DFT results

| Compound | Symmetry | System | Method | Remark | Result | observed |
|---|---|---|---|---|---|---|
| orthorhombic Ca2MgAs2 | Cmc2_1 | - | r2SCAN+rVV10 and r2SCAN | - | 11 component of the elastic stiffness tensor in Voigt notation 115 GPa; 12 component of the elastic stiffness tensor in Voigt notation 32.5 GPa; 13 component of the elastic stiffness tensor in Voigt notation 30.7 GPa; 22 component of the elastic stiffness tensor in Voigt notation 88.1 GPa; 23 component of the elastic stiffness tensor in Voigt notation 32.2 GPa; 33 component of the elastic stiffness tensor in Voigt notation 57.9 GPa | - |
| tetragonal SrMg6Y | P4/mmm | - | SCAN+rVV10 | - | average DOS within approximately ±0.2 eV of the Fermi level 0.753 states/eV per atom | - |
| rock-salt nickel oxide | - | - | r2SCAN+U+rVV10 | - | calculated bandgap 3.45 eV | band gap 4.3 eV (rocksalt (cubic)) |
| tetragonal BPSe4 | I-4 | - | r2SCAN | - | Kurtz–Perry effective second-harmonic generation coefficient dKP 41.6 pm/V; maximum SHG coefficient d for parallel pump and harmonic polarizations 56.8 pm/V; Miller's rule coefficient Δ 0.191 pm/V | - |
| (010)-oriented orthorhombic DyCd3 surface | Cmcm | outermost layer 2 Cd, subsurface Dy | r2SCAN | - | isotropic surface stress f (tensile positive) 0.7 N/m | - |
| (100)-oriented tetragonal BaCuBiAs surface | P4/nmm | film 4.4 angstroms in thickness | PBEsol | - | average nearest-neighbor distance 2.700 Å; geometric slab thickness excluding atomic radii 2.601 Å; closest atom–atom distance 2.362 Å | - |
| tetragonal Sr2MgIrO6 | I4/m | - | r2SCAN | - | ΔEf -2.32 eV per atom | - |
| rhombohedral FrPoF6 | R-3m | - | r2SCAN | - | in-plane electron effective mass m*ab 1.1 mₑ; effective electron mass in the c direction 1.7 mₑ | - |
| normal spinel magnesium orthotitanate | - | interstitial H (H_i), growth conditions giving the lowest defect formation energy | r2SCAN with HSE06 band edges | - | ΔHf (EF = E_VBM + Eg/2) 1.39 eV | - |
| RbCuCl4 | P21/c | - | r2SCAN+rVV10 | - | ΔE_hull 35 meV per atom; cohesive energy 2.91 eV per atom; ρ 3.02 g/cc | - |
| monoclinic Pb(SCN)2 (lead thiocyanate) | C2/c | - | r2SCAN+rVV10 | - | E(VB) − E(VB−1) 0.02 eV | - |
| C14H18CdO12S2 | P-1 | holes | HSE06 with spin–orbit coupling | The holes are so heavy that they may hop rather than move in bands, which the calculation assumes | Seebeck coefficient at 900 K and a carrier concentration of 1e+18 cm⁻³ 759 uV/K; Seebeck coefficient at 900 K and a carrier concentration of 1e+19 cm⁻³ 560 uV/K; Seebeck coefficient at 900 K and a carrier concentration of 1e+20 cm⁻³ 361 uV/K; Seebeck coefficient at 900 K and a carrier concentration of 1e+21 cm⁻³ 158 uV/K | - |